Simulation summary

At the GGA-PBEsol level, monoclinic Y3Co2Sn3 [C2/m] shows a formation energy per atom of -0.57 eV/atom.

According to GGA-PBEsol, monoclinic SiC (silicon carbide) [C2/m] has a lowest q = 0 optical phonon frequency ν_opt (minus sign if imaginary) of 213.6 cm^-1.

At the PET-MAD-S 1.6+D3(BJ) (machine-learned potential) level, Fr3LuF6 [I4/m] shows a formation energy per atom of -3.49 eV/atom.

At the r²SCAN level, tetragonal Ba2PdPt4Ga3 [P-4m2] shows an electric field gradient (EFG) Vzz at barium nuclei of -0.83 ×10²¹ V/m², a Ba-site field-gradient asymmetry parameter of 0.43, a magnitude of e²qQ/h at the Ba site of 4.72 MHz, a highest zero-field quadrupole resonance frequency of the Ba nuclei of 2.43 MHz, an electric field gradient (EFG) Vzz at palladium nuclei of -0.87 ×10²¹ V/m² and a Pd-site field-gradient asymmetry parameter of 0.00.

According to GGA-PBEsol, tetragonal CrPd2Ag [P4/mmm] has a C12 of 112.0 GPa, a C13 of 138.0 GPa, a C33 of 217.8 GPa, a C44 of 103.3 GPa, a largest atomic spin magnetic moment of 3.189 μB and an orbital magnetic moment μL of the most magnetic species of 0.007 μB.

According to r²SCAN, monoclinic AgCuS4 [P2/c] has a partial DOS of Ag 4d states at EF per eV and Ag atom of 0.018, a partial DOS of Cu 3d states at EF per eV and Cu atom of 0.042 and a partial DOS of S 3p states at EF per eV and S atom of 0.050.

According to rVV10, monoclinic C18H16S2 [P2_1/c] (remark: doubtful) has a hole conductivity effective mass (directional harmonic mean) of 2.787 mₑ.

At the r²SCAN level, rhombohedral KBrO3 (potassium bromate) [R3m] shows a mean atomic volume of 16.9 Å³ per atom. Experimentally, it has a volume of 16.95 Å³/atom (diffraction).

At the r²SCAN level, orthorhombic PrMg3Ni [Cmmm] shows a bulk modulus B of 50 GPa.

According to GGA-PBEsol, tetragonal Ag2OsO6 [P4_2/mnm] has a mean atomic volume of 11.9 Å³ per atom.

According to HSE06, triclinic Na3CoO(CO3)2 [P-1] has a theoretical lowest direct bandgap of 3.47 eV and a crystal density of 2.70 g/cm³.

At the r2SCAN+U level, the (110) surface of FeAl2O4 [I41/amd] (ending in half a plane of Fe over 2 O, from the bulk band edges) shows a surface ionization potential of 4.20 eV.

At the r²SCAN level, orthorhombic VRuIrPt [Pmmm] shows an unscreened Drude plasma energy of 5.45 eV, a smallest eigenvalue of the unscreened plasma frequency tensor of 5.10 eV, a LSPR quality factor −ε′/ε″ (λ = 633 nm) of 0.04, a solar-weighted absorptance of an optically thick sample of 30 %, a T_lum (film thickness 10 nm) of 7 % and a hyperbolic window width of 0.00 eV.

According to r²SCAN, NiCuAuZn [Pmmm] has a plasma frequency of 5.4 eV, a square root of the mean-square Fermi velocity of 0.79 ×10⁶ m/s, a Fermi-level density of states g(EF) summed over spin of 0.24 per eV per atom, an EPC constant λ of 0.13, an electron–phonon transport coupling constant λtr of 0.15 and a phonon energy ħω where cumulative λtr(ω) reaches λtr/2 of 13 meV.

According to r²SCAN, Sr2MgAg3In4 [P-4m2] has a Bader volume averaged over Sr sites of 21.3 Å3, a Bader volume averaged over Mg sites of 9.0 Å3, a Bader volume averaged over Ag sites of 28.0 Å3 and a Bader volume averaged over In sites of 30.8 Å3.

At the r2SCAN+rVV10 level, cubic Ga4Sb3As [P-43m] (absolute temperature 300 K) shows a median phonon mean free path for heat conduction of 300 nm, a median group velocity of heat-carrying phonons of 2.3 km/s and a τ_median of heat-conducting phonons of 110 ps.